Calculated properties

When LaMgB₃O₇ (Cmme) is calculated with r²SCAN, the volume per atom is 9.1 Å3/atom.

When (NH₄)₂NaRh(NO₂)₆ (Fm-3) is calculated with r²SCAN, the volume per atom is 9.7 Å3/atom.

We ran HSEsol on smithsonite (zinc(II) carbonate) and found that its volume per atom is 9.1 Å3/atom. Measurements on it find a volume of 9.39 Å³/atom (diffraction).

We ran PBEsol on BSi₂As (I-42d) and found that its volume per atom is 16.1 Å3/atom.

We ran PBEsol on Ta₆MoW₄Ni (Imm2) and found that its volume per atom is 16.1 Å3/atom.

When RaSr₂Y₆O₁₂ (P-6) is calculated with r²SCAN, the volume per atom is 15.2 Å3/atom.

We ran r2SCAN+rVV10 on ordered Hf₀.₅Zr₀.₅Se₀.₅S₂.₅ (Pm) and found that its volume per atom is 21.3 Å3/atom.

When CsHf2Zr2N5 (P-3m1) is calculated with r2SCAN+rVV10, the volume per atom is 13.9 Å3/atom.

When PbHgNpBr₆ (P-31c) is calculated with r2SCAN+rVV10, the volume per atom is 39.0 Å3/atom.

When Ba₄Ti₁₁O₂₆ (P1) is calculated with r2SCAN+rVV10, the volume per atom is 12.9 Å3/atom.

When RbMn₅S₈ (P1) is calculated with r²SCAN, the volume per atom is 20.0 Å3/atom.

When LaAg2Al3 (P6/mmm) is calculated with r²SCAN, the volume per atom is 19.9 Å3/atom.